Calculated properties

We ran r2SCAN on tetragonal MnMgGe (P4/nmm, no. 129) and found that its theoretical density is 4.79 g/cm³, its energy above the convex hull of competing phases is -36 meV/atom, its cohesive energy is 3.24 eV/atom and its total density of states (TDOS) at EF is 0.29 per eV per atom. We ran r2SCAN on orthorhombic LaSi5 (Immm, no. 71) and found that its theoretical density is 4.133 g/cm³, its ⟨dNN⟩ is 2.555 angstrom, its lattice constant a is 3.738 angstrom, its b-axis lattice constant is 6.283 angstrom, its c lattice constant is 9.558 angstrom and its mean interatomic distance between silicon and its 3 nearest neighbouring atoms is 2.499 angstrom. When CuAsTe (Pnma) is calculated with r2SCAN, the theoretical density is 5.96 g/cm³, the energy above the convex hull of competing phases is -7 meV/atom, the cohesive energy is 3.08 eV/atom and the total density of states (TDOS) at EF is 0.18 per eV per atom. We ran r²SCANh on Ba39TcBi16O16 (I4/mmm) and found that its theoretical density is 6.06 g/cm³ and its energy above the convex hull of competing phases is 74 meV/atom. When cubic HgKRbSb (F-43m, no. 216) is calculated with r2SCAN, the theoretical density is 5.449 g/cm³, the ⟨dNN⟩ is 3.536 angstrom, the lattice constant a is 8.167 angstrom and the minimum pair distance r_min around Hg sites is 3.536 angstrom. When Ta4Nb2Mn7 (R-3m) is calculated with r2SCAN, the theoretical density is 10.98 g/cm³, the energy above the convex hull of competing phases is 31 meV/atom, the cohesive energy is 5.24 eV/atom and the total density of states (TDOS) at EF is 0.91 per eV per atom. When Sn5Te4S (R3m) is calculated with HSE06+D3, the theoretical density is 6.59 g/cm³. When monoclinic HfLi2Se3 (C2/m, no. 12) is calculated with r²SCAN+rVV10, the theoretical density is 5.89 g/cm³, the energy above the convex hull of competing phases is -44 meV/atom and the cohesive energy is 4.53 eV/atom. We ran r2SCAN on tetragonal Ag3B2 (P4/mmm, no. 123) and found that its theoretical density is 8.23 g/cm³, its energy above the convex hull of competing phases is 393 meV/atom, its cohesive energy is 3.81 eV/atom and its total density of states (TDOS) at EF is 0.26 per eV per atom. We ran r2SCAN on cubic MoTiBa2O6 (Fm-3m, no. 225) and found that its theoretical density is 6.572 g/cm³, its ⟨dNN⟩ is 2.174 angstrom, its lattice constant a is 8.041 angstrom and its avg. NN distance at the Ti site (6 neighbors) is 2.015 angstrom. We ran r2SCAN on melt-quenched amorphous iron-boron (74 at.% Fe and 26 at.% B) (remark: a learned potential made the glass) and found that its density (d) is 7.238 g/cm³, its mean number of nearest neighbours is 12.05, its mean nearest-neighbour bond distance is 2.437 angstrom and its E_form is -0.011 eV/atom. We ran r²SCAN+rVV10 on glassy Hf-doped Al2O3 (16 cation % Hf) (remark: a learned potential made the glass) and found that its mass per unit volume is 4.44 g/cm³. When monoclinic Ta3Cs2Br9 (C2/m, no. 12) is calculated with r2SCAN, the theoretical density is 5.30 g/cm³, the energy above the convex hull of competing phases is -20 meV/atom and the cohesive energy is 4.01 eV/atom. When trigonal NbHf3C2Si2 (P-3m1, no. 164) (P-3m1 order with 17% unlike pairs) is calculated with r2SCAN, the theoretical density is 9.819 g/cm³, the ⟨dNN⟩ is 2.376 angstrom, the lattice constant a is 3.235 angstrom and the c lattice constant is 26.45 angstrom. When tetragonal BaSe3 (P-421m, no. 113) is calculated with r2SCAN, the theoretical density is 5.36 g/cm³, the energy above the convex hull of competing phases is -20 meV/atom and the cohesive energy is 3.65 eV/atom. When it is measured, the density is 5.52 g/cm³ (BaS3 type, X-ray powder diffraction). We ran HSE06 on Na3SeH (Pm-3m) and found that its theoretical density is 2.690 g/cm³, its ⟨dNN⟩ is 2.444 angstrom, its lattice constant a is 4.513 angstrom and its avg. NN distance at the Na site (2 neighbors) is 2.257 angstrom. In the lab, Na3SeH (Pm-3m) shows a = 4.559 Å (cubic antiperovskite, 300 K, synchrotron powder XRD).